When YKSSe (space group R3m) is calculated with PBEsol, the C33 is 70.77 GPa, the C44 is 27.16 GPa, the polycrystalline Poisson's ratio ν (Hill average) is 0.237, the longitudinal wave velocity of the polycrystalline aggregate is 4.626 km/s, the polycrystalline transverse sound velocity is 2.716 km/s and the θ_D from the mean sound velocity is 300.8 K.
When TiMgN2 (space group I-42d) is calculated with r2SCAN, the C33 is 195.8 GPa, the C44 is 95.01 GPa, the polycrystalline Poisson's ratio ν (Hill average) is 0.314, the longitudinal wave velocity of the polycrystalline aggregate is 8.478 km/s, the polycrystalline transverse sound velocity is 4.418 km/s and the θ_D from the mean sound velocity is 634.5 K.
Measurements on Ti3AlCN (312 MAX phase, P63/mmc) find a Poisson's ratio of 0.21, a longitudinal speed of sound of 9.092 km/s and a Debye temperature of 685 K (calorimetric). Measurements on Ti3AlCN (alloy, P63/mmc) find a transverse speed of sound of 5.514 km/s (99% dense, resonant ultrasound spectroscopy). We ran PBEsol on Ti3AlCN (space group P-3m1) and found that its C33 is 316.6 GPa, its C44 is 138.4 GPa, its polycrystalline Poisson's ratio ν (Hill average) is 0.195, its longitudinal wave velocity of the polycrystalline aggregate is 8.896 km/s, its polycrystalline transverse sound velocity is 5.478 km/s and its θ_D from the mean sound velocity is 784.5 K.
We ran PBEsol on Pt5LuAs (space group P4/mmm) and found that its C33 is 305.7 GPa, its C44 is 71.62 GPa, its polycrystalline Poisson's ratio ν (Hill average) is 0.342, its longitudinal wave velocity of the polycrystalline aggregate is 4.170 km/s, its polycrystalline transverse sound velocity is 2.043 km/s and its θ_D from the mean sound velocity is 268.7 K.
When θ-Al2Cu (space group I4/mcm) is calculated with PBE, the C33 is 175 GPa, the C44 is 26.5 GPa and the C66 is 41.9 GPa.
When LuZr3In2 (space group P-3m1) is calculated with r2SCAN, the C33 is 163.3 GPa, the C44 is 46.21 GPa, the polycrystalline Poisson's ratio ν (Hill average) is 0.277, the longitudinal wave velocity of the polycrystalline aggregate is 4.365 km/s, the polycrystalline transverse sound velocity is 2.426 km/s and the θ_D from the mean sound velocity is 282.2 K.
When tetragonal zircon VBiO4 (space group I4_1/amd) is calculated with r2SCAN+D3, the C33 is 292 GPa, the C44 is 38.2 GPa and the C66 is 8.8 GPa.
When Mg3PtAu2 (space group P4/mmm) is calculated with PBEsol, the C33 is 126.8 GPa, the C44 is 68.24 GPa and the polycrystalline Poisson's ratio ν (Hill average) is 0.340.
When Al4AgSi (space group R-3m) is calculated with PBEsol, the C33 is 136.8 GPa, the C44 is 31.65 GPa, the isotropically averaged Drude plasma energy is 6.010 eV, the Drude plasma frequency for light polarized in the basal plane is 6.859 eV, the Drude plasma frequency for light polarized along c is 3.777 eV and the direction-averaged ρλ is 14.07 10⁻¹⁶ Ω m².
We ran PBEsol on Sn2InAg3 (space group P6/mmm) and found that its C33 is 93.14 GPa, its C44 is 11.10 GPa, its polycrystalline Poisson's ratio ν (Hill average) is 0.386, its longitudinal wave velocity of the polycrystalline aggregate is 3.373 km/s, its polycrystalline transverse sound velocity is 1.456 km/s and its θ_D from the mean sound velocity is 172.1 K.
We ran PBEsol on SnPt2Sr5 (space group I4/mcm) and found that its C33 is 47.06 GPa, its C44 is 20.60 GPa, its polycrystalline Poisson's ratio ν (Hill average) is 0.289, its longitudinal wave velocity of the polycrystalline aggregate is 3.065 km/s, its polycrystalline transverse sound velocity is 1.669 km/s and its θ_D from the mean sound velocity is 175.6 K.
In the lab, W (Im-3m) shows a C44 of 161 GPa (single crystal, 293 K). We ran vdW-DF3-opt2 on alpha-W and found that its C33 is 538 GPa, its C44 is 147 GPa and its C66 is 147 GPa.
When CuAu-type IrNb is calculated with r2SCAN+rVV10, the C33 is 484 GPa, the C44 is 142 GPa and the C66 is 50.7 GPa.
When NbO2 (I41/a) is measured, the C33 is 388 GPa (single crystal, 293 K), the C44 is 94 GPa (295 K, ultrasonic velocities) and the C66 is 57 GPa (single crystal, 293 K). When alpha-NbO2 (space group I41/a) is calculated with r2SCAN, the C33 is 392 GPa, the C44 is 91.6 GPa and the C66 is 55.8 GPa.
We ran PBEsol on NbTa2Si2 (space group P4/mbm) and found that its C33 is 311.9 GPa, its C44 is 148.3 GPa, its maximum zone-centre phonon frequency ω_max of the modelled cell is 471.9 cm-1, its alloy formation enthalpy from the P4/mbm parent compounds Nb3Si2 and Ta3Si2 is 15.95 meV atom⁻¹, its polycrystalline Poisson's ratio ν (Hill average) is 0.260 and its longitudinal wave velocity of the polycrystalline aggregate is 5.910 km/s.
When spinel Cr2CdSe4 (space group Fd-3m) is calculated with optB88-vdW, the C33 is 89.4 GPa, the C44 is 32.6 GPa and the C66 is 32.6 GPa.
When AlTa4C3 MAX phase is calculated with HSEsol, the C33 is 410 GPa, the C44 is 199 GPa and the C66 is 163 GPa.
When Au6PdMg (space group I4/mmm) is calculated with PBEsol, the C33 is 181.9 GPa, the C44 is 36.54 GPa, the polycrystalline Poisson's ratio ν (Hill average) is 0.411, the longitudinal wave velocity of the polycrystalline aggregate is 3.470 km/s, the polycrystalline transverse sound velocity is 1.348 km/s and the θ_D from the mean sound velocity is 178.4 K.
Measurements on TiNi (Pm-3m) find a C44 of 40 GPa (B2). When B2 TiNi (space group Pm-3m) is calculated with revPBE+D3, the C33 is 195 GPa, the C44 is 61.7 GPa and the C66 is 61.7 GPa.
We ran r2SCANh on rocksalt CaTe (space group Fm-3m) and found that its C33 is 90.8 GPa, its C44 is 21.1 GPa and its C66 is 21.1 GPa.
We ran PBEsol on Pb4CdS3Se2 (space group I4/mmm) and found that its C33 is 125.3 GPa, its C44 is 11.89 GPa, its polycrystalline Poisson's ratio ν (Hill average) is 0.290, its longitudinal wave velocity of the polycrystalline aggregate is 3.342 km/s, its polycrystalline transverse sound velocity is 1.818 km/s and its θ_D from the mean sound velocity is 204.1 K.